First-principles data

wurtzite MnO (No. 186); harmonic phonons (r²SCAN+U, with PBE+U's Born charges); mean phonon frequency by r2SCAN+U: 294 cm⁻¹; top of the phonon spectrum by r2SCAN+U: 548 cm⁻¹; zero-point energy by r2SCAN+U: 54.8 meV per atom; harmonic heat capacity at 298 K by r2SCAN+U: 41.0 J/(mol K) [lab value: MnO (manganosite, Fm-3m): heat capacity 45.44 J/(mol K) (298 K)]
face-centered cubic Sr; DFT (PBEsol); mean linear thermal expansion coefficient at 300 K: 21.87 10⁻⁶/K; mean Grüneisen parameter at 300 K: 1.033; heat capacity at constant pressure at 300 K: 25.18 J/(mol K); entropy at 298.15 K: 52.83 J/(mol K) [lab value: linear thermal expansion coefficient 22.5 10⁻⁶/K (298 K, CRC Handbook value), Grüneisen parameter 1, heat capacity 26.1 J/(mol K) (300 K), standard entropy 54.4 J/(mol K) (298 K)]
Zr5Ir3N (No. 193); r²SCAN, quasi-harmonic to first order, at constant pressure, with the electrons' part, if any; heat capacity at constant pressure at 300 K by r2SCAN: 217.8 J/(mol K)
Mg2CoMoO6 (No. 146); PBEsol, harmonic, at constant volume; harmonic heat capacity at 298 K by PBEsol: 193 J/(mol K)
2H-AgGaO2 (No. 194); DFT (PBEsol); entropy at 298.15 K: 90.12 J/(mol K)
antifluorite Mg2Pb; PET-OMAD-S (machine-learned potential); mean linear thermal expansion coefficient at 300 K: 25.83 10⁻⁶/K; mean Grüneisen parameter at 300 K: 2.042; heat capacity at constant pressure at 300 K: 74.85 J/(mol K); entropy at 298.15 K: 114.75 J/(mol K) [lab value: linear thermal expansion coefficient 21.5 10⁻⁶/K (298 K), heat capacity 72.43 J/(mol K) (300 K), standard entropy 119.3 J/(mol K) (298 K)]
MgRuRhSb (No. 129), element: Sb; PBEsol, harmonic; ratio of the lowest phonon gap's upper edge to its lower (1 if there is no gap) by PBEsol: 1.39; zero-point energy by PBEsol: 34.5 meV per atom; vibrational entropy at 298 K by PBEsol: 123.2 J/(mol K); mean frequency of Sb's vibrations by PBEsol: 158 cm⁻¹; mean force constant of Sb by PBEsol: 195 N/m; root-mean-square displacement of Sb along one axis at 0 K by PBEsol: 0.0313 Å
Pb2CdSn2Te5 (No. 166), temperature: 600; self-consistent phonons (a learned potential corrected by r²SCAN+rVV10, on DFT's structure as the potential relaxed it when warm); lowest static frequency in the superlattice at 600 K by SCPH in a potential corrected to r2SCAN: 13 cm⁻¹; static frequency of the softest mode that doubles the cell at 600 K by SCPH in a potential corrected to r2SCAN: 13 cm⁻¹; static frequency of the lowest optical mode at Γ at 600 K by SCPH in a potential corrected to r2SCAN: 31 cm⁻¹; anharmonicity σ at 600 K by SCPH in a potential corrected to r2SCAN+rVV10: 0.49; vibrational free energy at 600 K by SCPH in a potential corrected to r2SCAN: -274.9 meV per atom; vibrational entropy at 600 K by SCPH in a potential corrected to r2SCAN: 692 J/(mol K)
RuAl2 (No. 139); PET-OMAD-S (machine-learned potential); mean linear thermal expansion coefficient at 300 K: 8.945 10⁻⁶/K; mean Grüneisen parameter at 300 K: 1.695; heat capacity at constant pressure at 300 K: 65.91 J/(mol K); entropy at 298.15 K: 67.86 J/(mol K) [lab value: RuAl2 (orthorhombic TiSi2 type, Fddd): heat capacity 62.01 J/(mol K) (ceramic, 300 K, laser flash)]
Na3PO4 (No. 121); a learned potential, harmonic, on a structure that the potential relaxed and DFT didn't; ratio of the lowest phonon gap's upper edge to its lower (1 if there is no gap) by a learned potential: 1.21; zero-point energy by a learned potential: 75.2 meV per atom; vibrational entropy at 298 K by a learned potential: 164.0 J/(mol K) [lab value: Na3PO4 (tetragonal, P-421c): standard entropy 173.8 J/(mol K) (298 K)]
rock-salt CsF (No. 225); DFT (PBE); mean linear thermal expansion coefficient at 300 K: 43.54 10⁻⁶/K; mean Grüneisen parameter at 300 K: 1.925; heat capacity at constant pressure at 300 K: 52.54 J/(mol K); entropy at 298.15 K: 97.12 J/(mol K) [lab value: linear thermal expansion coefficient 31.7 10⁻⁶/K (B1, 303 to 348 K), Grüneisen parameter 1.49 (NaCl structure, 298 K, thermal expansion data), heat capacity 51.1 J/(mol K) (298 K), standard entropy 92.8 J/(mol K) (298.15 K, evaluated compilation)]
ReO3-type CaZrF6; r²SCAN, harmonic; ratio of the lowest phonon gap's upper edge to its lower (1 if there is no gap) by r2SCAN: 1.19; zero-point energy by r2SCAN: 46.6 meV per atom; vibrational entropy at 298 K by r2SCAN: 235.2 J/(mol K)
ScCo2Si2 (No. 139); DFT (PBEsol); mean linear thermal expansion coefficient at 300 K: 7.855 10⁻⁶/K; mean Grüneisen parameter at 300 K: 1.501; heat capacity at constant pressure at 300 K: 108.70 J/(mol K); entropy at 298.15 K: 109.60 J/(mol K)
Ir, under an applied pressure of 8 GPa; DFT (PBEsol); mean linear thermal expansion coefficient at 300 K: 5.410 10⁻⁶/K; mean Grüneisen parameter at 300 K: 2.380; heat capacity at constant pressure at 300 K: 24.67 J/(mol K); entropy at 298.15 K: 34.04 J/(mol K) [lab value: Ir (Fm-3m) at ambient pressure: linear thermal expansion coefficient 6.5 10⁻⁶/K (273 to 373 K), Grüneisen parameter 1.97, heat capacity 25.8 J/(mol K) (293 K, listed as c_v), standard entropy 8.5 cal/(mol K) (298 K)]
matlockite-type BaFCl; DFT (PBEsol); lowest optical phonon at the zone centre (negative if imaginary): 80.22 cm⁻¹; mean linear thermal expansion coefficient at 300 K: 21.90 10⁻⁶/K; thermal expansion coefficient across the c axis at 300 K: 25.95 10⁻⁶/K; thermal expansion coefficient along the c axis at 300 K: 13.80 10⁻⁶/K; mean Grüneisen parameter at 300 K: 1.817; heat capacity at constant pressure at 300 K: 73.47 J/(mol K)
CuBr (P63mc); PET-OMAD-S (machine-learned potential); lowest optical phonon at the zone centre (negative if imaginary): 29.24 cm⁻¹; mean linear thermal expansion coefficient at 300 K: 19.35 10⁻⁶/K; thermal expansion coefficient across the c axis at 300 K: 29.79 10⁻⁶/K; thermal expansion coefficient along the c axis at 300 K: -1.522 10⁻⁶/K; mean Grüneisen parameter at 300 K: 1.699; heat capacity at constant pressure at 300 K: 49.82 J/(mol K) [lab value: CuBr (F-43m): linear thermal expansion coefficient 19 10⁻⁶/K (293 to 423 K), linear thermal expansion coefficient 15.4 10⁻⁶/K (300 K), heat capacity 54.72 J/(mol K) (298 K); CuBr (zincblende, F-43m): linear thermal expansion coefficient 19 10⁻⁶/K (298 K)]
B2 YAg; DFT (PBEsol); mean linear thermal expansion coefficient at 300 K: 13.06 10⁻⁶/K; mean Grüneisen parameter at 300 K: 1.645; heat capacity at constant pressure at 300 K: 50.86 J/(mol K); entropy at 298.15 K: 94.26 J/(mol K)
BeCO3 (No. 40); r²SCAN, harmonic; ratio of the lowest phonon gap's upper edge to its lower (1 if there is no gap) by r2SCAN: 1.03; zero-point energy by r2SCAN: 128.4 meV per atom; vibrational entropy at 298 K by r2SCAN: 57.0 J/(mol K)
CaMg2Bi2 (No. 164); DFT (PBEsol); lowest optical phonon at the zone centre (negative if imaginary): 57.77 cm⁻¹; mean linear thermal expansion coefficient at 300 K: 15.60 10⁻⁶/K; thermal expansion coefficient across the c axis at 300 K: 13.59 10⁻⁶/K; thermal expansion coefficient along the c axis at 300 K: 19.62 10⁻⁶/K; mean Grüneisen parameter at 300 K: 1.321; heat capacity at constant pressure at 300 K: 121.65 J/(mol K)
D022 TaNi3 (No. 139); DFT (PBEsol); entropy at 298.15 K: 118.84 J/(mol K)
Li6B3Sb (C2/m); a learned potential, harmonic, on a structure that the potential relaxed and DFT didn't; ratio of the lowest phonon gap's upper edge to its lower (1 if there is no gap) by a learned potential: 1.01; zero-point energy by a learned potential: 67.5 meV per atom; vibrational entropy at 298 K by a learned potential: 207 J/(mol K)
TcAl4 (No. 8); PET-MAD corrected by r²SCAN, by thermodynamic integration; heat of fusion by a potential corrected by DFT: 100.0 kJ/mol; change of volume on melting by a potential corrected by DFT: 6.0 %; melting point: 1701 K
BaHgSbH (No. 156); PBEsol, quasi-harmonic to first order, at constant pressure, with the electrons' part, if any; heat capacity at constant pressure at 300 K by PBEsol: 84.8 J/(mol K)
HfMnRh2 (No. 225); r²SCAN, harmonic; ratio of the lowest phonon gap's upper edge to its lower (1 if there is no gap) by r2SCAN: 1.13; zero-point energy by r2SCAN: 29.5 meV per atom; vibrational entropy at 298 K by r2SCAN: 133.6 J/(mol K)